Calculated properties

[r2SCAN meta-GGA] monoclinic LiFeSe2 (space group Pc, monoclinic): theoretical density = 4.10 g/cm³, E_coh = 3.48 eV atom⁻¹
[at 0 K, r²SCAN] CsIO3 (space group R3m): maximum clamped Pockels coefficient r^S = 4.66 pm/V, clamped n³r along the optimal direction = 25.9 pm/V, highest ratio of constant-strain n³r to relative permittivity along the field = 4.19 pm/V
[HSEsol] tetragonal K2CuAuCl6 (space group I4/m, tetragonal): volume = 25 Å³ per atom
[r²SCAN+rVV10] hexagonal Rb2K2AuBi (space group P-6m2, hexagonal): shear modulus = 7 GPa, Young modulus = 18 GPa
[r²SCAN+D4] monoclinic Bi3Al2Te3I2Br7 (space group Cm, monoclinic): E_exf = 22.8 meV/Å^2
[r²SCAN+rVV10] orthorhombic bismuth chloride oxide (space group Pnma, orthorhombic): frequency of the highest optical mode at q = 0 neglecting LO–TO splitting = 502 cm⁻¹, Raman shift of the strongest line from 120 to 400 cm⁻¹ = 150 cm⁻¹, absolute Raman efficiency of the dominant line in the 120–400 cm⁻¹ window = 930.7 10⁻⁹ per cm and steradian, Raman efficiency summed over all non-longitudinal modes between 120 and 400 cm⁻¹ = 2117.9 10⁻⁹ per cm and steradian, area of the dominant Raman band in the 120–400 cm⁻¹ window normalised to the whole-spectrum area = 32 %
[r2SCAN meta-GGA] Na2Ge(BO3)2 (space group R-3m): maximum eigenvalue of the hole effective-mass tensor = 10.95 m0, energy separation to the next band at the valence band maximum = 0.53 eV, closest approach in energy of the next band to the lowest conduction band in the vicinity of the CBM = 1.81 eV, minimum energy spacing between the highest and second-highest valence bands near the band edge = 0.36 eV
[r2SCAN meta-GGA] tetragonal AlBP2 (space group P-4m2, tetragonal), at 5 GPa: volume = 15 Å³ per atom
[r2SCAN meta-GGA] LaTa2O6 (space group Cmmm): theoretical density = 7.96 g/cm³, energy relative to the most stable decomposition products = 37 meV per atom, E_coh = 7.39 eV atom⁻¹, N(EF) = 0.29 per eV per atom
[PBE+D3] wurtzite boron phosphide (space group P6_3mc, hexagonal), +2% biaxial strain in the (0001) plane: volume = 12 Å³ per atom [measured: unstrained BP (F-43m): volume = 11.77 Å³/atom (diffraction)]
[r²SCAN+rVV10] rhombohedral LaHfN2 (space group R-3m, rhombohedral): formation energy per atom = -1.9 eV atom⁻¹
[r²SCAN+rVV10] hexagonal Ba3SnN (space group P6_3/mmc, hexagonal): theoretical density = 5.37 g/cm³, energy relative to the most stable decomposition products = 11 meV per atom, E_coh = 3.77 eV atom⁻¹, N(EF) = 0.65 per eV per atom
[r2SCAN meta-GGA] MgCu2-type ScAl2: formation energy per atom = -0.5 eV atom⁻¹ [measured: formation enthalpy = -141.6 kJ/mol (reaction calorimetry)]
[r2SCAN meta-GGA] tetragonal SrPt2Zn2 (space group I4/mmm, tetragonal): resistivity ρ at 300 K = 12 uOhm cm
[HSE06 hybrid DFT] tetragonal BaIn2Te4 (space group I422, tetragonal): calculated direct band gap = 1.94 eV
[r²SCAN+U+rVV10] rhombohedral Ac2NiReO6 (space group R-3, rhombohedral): theoretical density = 10.21 g/cm³, energy relative to the most stable decomposition products = 54 meV per atom